monocalcium gallate (Pna21) by a hybrid's calculation of manganese's light (HSE06 ΔSCF on r²SCAN+U's structure, scaled to measurement) -> photon energy of Mn(II) emission 2.18 eV
Mg3ZnO4 (Pm-3m) by a hybrid's calculation of manganese's light (HSE06 ΔSCF on r²SCAN+U's structure, scaled to measurement) -> photon energy of Mn(II) emission 1.63 eV
MgCl6 (C2/m) by a hybrid's calculation of manganese's light (HSE06 ΔSCF on r²SCAN+U's structure, scaled to measurement) -> photon energy of Mn(II) emission 1.957 eV
LiMgZn2GaO5 (P21), ion: Mn2+, site: Mg by a hybrid's calculation of manganese's light (HSE06 ΔSCF on r²SCAN+U's structure, scaled to measurement) -> photon energy of Mn(II) emission 2.32 eV